First-principles data

r2SCAN+rVV10 predicts that C8H16Cl3N4S2Sb in #2 has a conduction-band density-of-states effective mass of 5.3 mₑ, an electron effective density of states (Nc) at room temperature of 3e+20 per cm³, an energy difference between the first and second conduction bands of 0.03 eV, a hole eff. mass of 2.6 mₑ, a hole DOS mass mdh of 4.0 mₑ and an effective valence band density of states (300 K) of 2e+20 per cm³. r2SCAN+rVV10 predicts that Ca4Rh in #64 has a monolayer thickness excluding van der Waals radii of 4.31 angstrom, a bulk layer spacing d of 6.80 angstrom and a d_min (interlayer, atom to atom) of 4.00 angstrom. DFT (r2SCAN) gives h-TiAl2 (-1% biaxial strain in the (100) plane) a min. optical phonon freq. at Γ (imag. as negative) of 224.8 cm^-1. r2SCAN + SOC gives electron transport in BaBi2Ta2O9 in #139 a 300 K Seebeck coefficient when doped to 1e+18 carriers per cubic centimeter of -530 μV K⁻¹, a 300 K Seebeck coefficient when doped to 1e+19 carriers per cubic centimeter of -334 μV K⁻¹, a 300 K Seebeck coefficient when doped to 1e+20 carriers per cubic centimeter of -160 μV K⁻¹ and a 300 K Seebeck coefficient when doped to 1e+21 carriers per cubic centimeter of -32 μV K⁻¹. r2SCAN+rVV10 gives cubic ScN (100) deposited on monoclinic ScTaO4 (010) a work of separation per unit area of 1.06 J/m^2, a shortest interfacial contact distance of 2.15 angstrom and an interface dipole of -0.419 eV. DFT (r2SCAN) predicts that Sc8CoZn3 in #186 has a Fermi-level density of states of 0.92 per eV per atom. DFT (r2SCAN) gives Zr3Ni6Ga2 in Im-3m a zirconium electric field gradient (Vzz) of 0.12 ×10²¹ V/m², an asymmetry parameter of the electric field gradient at Zr of 0.00, an absolute value of the nuclear quadrupole coupling constant of zirconium of 0.514 MHz, a highest NQR transition frequency for Zr of 0.154 MHz, a nickel electric field gradient (Vzz) of 1.75 ×10²¹ V/m² and an asymmetry parameter of the electric field gradient at Ni of 0.15. DFT (r2SCAN) gives PuPd2PH in #63 a Pd–H nearest-neighbor distance of 1.77 angstrom, a Pd–P nearest-neighbor distance of 2.51 angstrom and a Pu–H nearest-neighbor distance of 2.74 angstrom. DFT (r2SCAN) gives Sr2Pd2Zn15 in #166 a magnetization M of 0.00 μB per atom. DFT (r2SCAN) gives CsSb(SO4)2 in #19 a conduction-band density-of-states effective mass of 2.4 mₑ, an electron effective density of states (Nc) at room temperature of 9.5e+19 per cm³, an energy difference between the first and second conduction bands of 0.00 eV, a hole eff. mass of 17 mₑ, a hole DOS mass mdh of 17 mₑ and an effective valence band density of states (300 K) of 1.7e+21 per cm³. r2SCAN with HSE06 band edges gives an Al-for-Si substitution in Ba2Si3O8 in #4 (site 2a at 0.47 0.53 0.81, in the growth that favours it most) a formation energy (charge +1, Fermi level at VBM) of 2.81 eV, a formation energy (charge 0, Fermi level at VBM) of 2.23 eV and a formation energy (charge -1, Fermi level at VBM) of 3.46 eV. r2SCAN+rVV10 gives FrMgBr3 in #194 a Mg–Br nearest-neighbor distance of 2.67 angstrom and a Fr–Br nearest-neighbor distance of 3.82 angstrom. r2SCAN+rVV10 gives CsPaOSe2 in #11 an oxygen 2p occupation number per atom of 4.4, a barycentre of the filled part of the O 2p band referenced to the valence band edge Ev of -2.98 eV, a selenium 4p occupation number per atom of 4.5 and a barycentre of the filled part of the Se 4p band referenced to the valence band edge Ev of -1.08 eV. r2SCAN+D3(BJ) predicts that a S-for-As substitution (site 1 of 4) in Ga2AlBAs4 in #8 (1 in 36) (remark: doubtful) has a substitution energy of -0.16 eV. r2SCAN+rVV10 gives amorphous Ge22Se66S7Te5 (remark: a learned potential made the glass) a mass density (ρ) of 4.13 g/cm³. DFT (r2SCAN) gives K2Lu(CO3)(PO4) in P21/m an average Bader volume of K of 19.8 Å³, an average Bader volume of Lu of 12.6 Å³, an average Bader volume of C of 3.5 Å³, an average Bader volume of P of 2.9 Å³ and an average Bader volume of O of 17.2 Å³. r2SCAN+rVV10 shifted to the HSE06 gap gives RuOCl2 in Immm an absorption threshold for vertical transitions at α = 10 μm⁻¹ of 2.10 eV and an ideal solar cell efficiency for a 0.5 μm thick absorber with direct absorption only of 20.9 %. MACE-MPA-0 (machine-learned potential) gives MnP-type PtSi a formation energy from the elements of -0.69 eV/atom. When it is measured, the formation enthalpy is -0.62 eV/atom (298.15 K). DFT (r2SCAN) gives KPt(PO4)2 in #147 an oxygen 2p occupation number per atom of 4.9 and an occupied O 2p band centre relative to EF of -3.15 eV. G0W0 with spin-orbit coupling gives Li2CdGeS4 in #31 a calculated band gap Eg of 4.07 eV. As measured, Li2CdGeS4 (Pmn21) has a band gap of 3.05 eV (powder, diffuse reflectance). GW (G₀W₀@PBEsol) predicts that LiScSn2O6 in R3 has a calculated band gap Eg of 4.24 eV. r2SCAN+U gives La3GdCu2O8 in P4mm a magnetization M of 0.00 μB per atom. DFT (r2SCAN) gives the inner-shell 3d electrons of Se atoms in zinc-blende BeSe in #216 (reference: 2H-NbSe2, in space group 194) a binding energy relative to the valence band maximum of 53.56 eV, a core-level shift of 0.46 eV, an initial-state CLS of -0.69 eV and a BE shift due to core-hole screening of 1.15 eV. hybrid DFT (HSE06) gives Cu3InO6 in #65 a phonon MFP at 50% of cumulative κL at room temperature from the HSE06 Boltzmann transport equation of 105.3 nm and a Γ_4ph/Γ_total of heat-carrying modes (300 K, BTE, HSE06) of 12.3 %.